First-principles data

formula  space group  system  functional  result  experimental value
BiSbSTe2  R3m, rhombohedral  ultrathin sheet, 3 layers thick  PBE+D3(BJ)  cleaving energy 0.6 J m⁻²  -
cesium lead fluoride  Amm2, orthorhombic  -  r²SCAN, of the electrons alone, at long wavelengths  optical birefringence 0.014; refractive index n 1.685  CsPbF3 (Pm-3m): refractive index = 1.599 (powder, at 589 nm, grain immersion)
Al3PAs2  P3m1, trigonal  +2% biaxial strain in (10-10), no Poisson relaxation  WC  calculated smallest valence-to-conduction band gap at the same k-point 1.904 eV  -
half-Heusler LuNiSb  F-43m, cubic  -  DFT (LDA)  atomic volume 19 Å^3/atom  volume = 20.04 Å³/atom (diffraction)
La2YAl  P4/mmm, tetragonal  -  DFT-r2SCAN  total magnetic moment per atom 0.0 μB per atom  -
PbZrCl2  P-6m2, hexagonal  -  r²SCAN+rVV10  total magnetic moment per atom 0.0 μB per atom  -
Mn3AlC  Pm-3m  no spin  DFT-r2SCAN  bulk elastic modulus 258 GPa  -
NaLiZnBr4  Pc, monoclinic  -  r²SCAN+rVV10  atomic volume 30 Å^3/atom  -
Li4GeO4  Cmcm  -  DFT-PBEsol  calculated smallest valence-to-conduction band gap at the same k-point 4.218 eV  -
Ag2HgO2  P4_32_12, tetragonal  -  DFT-r2SCAN  total magnetic moment per atom 0.0 μB per atom  -
Sr2CoMoO6  Fm-3m  -  r²SCAN+U  ρ 5.70 g/cm³; decomposition energy ΔEd (compound minus competing phases) 8 meV/atom  -
Ga3IrS3  Cm, monoclinic  -  DFT-HSE06  calculated Eg 2.6 eV  -